Calculated properties

| Crystal | Space group | Case | expt. | Functional | Remark | Result |
|---|---|---|---|---|---|---|
| ferroelectric LiNbO3 | - | - | LiNbO3 (R-3): highest zone-centre phonon 738 cm⁻¹ (powder, Raman scattering) | PET-OMAD-S (machine-learned potential) | without LO-TO splitting | highest optical phonon frequency at Γ 864 cm⁻¹ |
| CsCuHfS3 | Cmcm | - | - | r2SCAN | - | static dielectric constant κ 28.8 |
| NiAs-type SnCu | P63/mmc | +2% uniaxial strain along [0001] | unstrained SnCu (P63/mmc): volume 19.33 Å³/atom (diffraction) | LDA | - | atomic volume 17.8 Å^3/atom |
| zinc-blende ZnO | - | - | ZnO (P63mc): Poisson's ratio 0.358 (single crystal), transverse speed of sound 2.84 km/s (293 K), Debye temperature 414 K (calorimetric, T→0 limit from published cryogenic heat capacities); ZnO (zincite, P63mc): longitudinal speed of sound 6.4 km/s | PBEsol | - | elastic constant C44 62.93 GPa; ν_VRH 0.379; longitudinal wave speed cL in a polycrystal 5.886 km s⁻¹; aggregate shear-wave velocity VS 2.602 km s⁻¹; ΘD (elastic) 384.2 K |
| kotulskite (PdTe) | P63/mmc | - | - | PBE | - | electronic density of states near the Fermi level (within about 0.2 eV) 0.567 states/eV per atom |
| IrBe2 | P-62m, hexagonal | - | - | PBE | - | theoretical band gap 0.00 eV |
| K7I5 | C2/m, monoclinic | - | - | HSEsol | - | net magnetization 0.00 μB/atom |
| NaLaS2 | R3m, rhombohedral | - | - | G0W0 with the Bethe-Salpeter equation (from r2SCAN) | estimated for the indirect exciton, with the direct one at 3.80 eV | theoretical optical gap E_opt from G_0W_0 plus the Bethe-Salpeter equation 3.48 eV |
| Li3SiBO5 | P1, triclinic | - | - | r2SCAN | - | ρ 2.67 g/cm³; energy relative to competing phases 62 meV per atom; cohesive energy per atom 5.58 eV per atom |
| Ca2TiF6 | I4/mmm, tetragonal | - | - | r2SCAN | - | atomic volume 12.7 Å^3/atom |
| LiBa2AgH6 | P4/mmm, tetragonal | - | - | r2SCAN | - | ρ 4.89 g/cm³; energy relative to competing phases 26 meV per atom; cohesive energy per atom 2.73 eV per atom |
| LiCrVF6 | P-31c, trigonal | - | - | PBE | - | ΔHf -2.69 eV per atom |
| LiZn4P3 | I-4m2 | - | - | HSE06 | - | theoretical band gap 0.98 eV |
| Ta4Co3B2 | Cmmm | - | - | PBE | - | ρ 13.46 g/cm³; energy relative to competing phases 113 meV per atom; cohesive energy per atom 7.07 eV per atom; Fermi-level density of states 0.67 per eV per atom |
| TaVH4 | I41/amd, tetragonal | - | - | r2SCAN | - | maximum local magnetic moment 1.15 Bohr magnetons; saturation magnetic polarisation Js 0.00 T; absolute DOS spin polarization at EF 0.0 %; FM stabilisation energy against the most favourable competing order -21.1 meV per magnetic atom |
| NiIn3 | P4/nmm, tetragonal | spin polarization neglected | - | r2SCAN | - | ρ 7.75 g/cm³; cohesive energy per atom 3.09 eV per atom; Fermi-level density of states 0.46 per eV per atom |
| TiIrNiAl | P4mm, tetragonal | - | - | WC | - | electronic density of states near the Fermi level (within about 0.2 eV) 0.819 states/eV per atom; ⟨vF⟩ 3.392 10⁵ m/s |
| Ti2TaWC4 | P63/mmc | - | - | r2SCAN | - | atomic volume 10.4 Å^3/atom |
| ScGaN2 | P3m1, trigonal | - | - | PET-OMAD-S (machine-learned potential) | - | B0 155 GPa |
| KRe2N5 | R-3m | - | - | r2SCAN+rVV10 | - | ρ 5.05 g/cm³; energy relative to competing phases 307 meV per atom; cohesive energy per atom 5.05 eV per atom |
| NaLi2Sb | R3m, rhombohedral | - | - | r2SCAN, of the electrons alone, at long wavelengths | - | n 2.863; optical anisotropy Δn 0.028 |
| BaLaAgCl6 | P3, trigonal | - | - | r2SCAN+rVV10 | - | ρ 4.38 g/cm³; energy relative to competing phases 10 meV per atom; cohesive energy per atom 4.37 eV per atom |
| rock-salt RbCl | - | - | longitudinal speed of sound 3.094 km/s (rock salt, 300 K, Hill average from single-crystal stiffnesses, ultrasonic pulse), transverse speed of sound 1.662 km/s (rock salt, 300 K, Hill average from single-crystal stiffnesses, ultrasonic pulse), Debye temperature 169 K (rocksalt, from elastic constants, zero-temperature value from experimental elastic constants) | PBEsol | - | longitudinal wave speed cL in a polycrystal 3.120 km s⁻¹; aggregate shear-wave velocity VS 1.713 km s⁻¹; ΘD (elastic) 173.8 K |
| HfZrCO | P3m1, trigonal | - | - | PBEsol | - | bulk resistivity at room temperature 43.0 μΩ cm |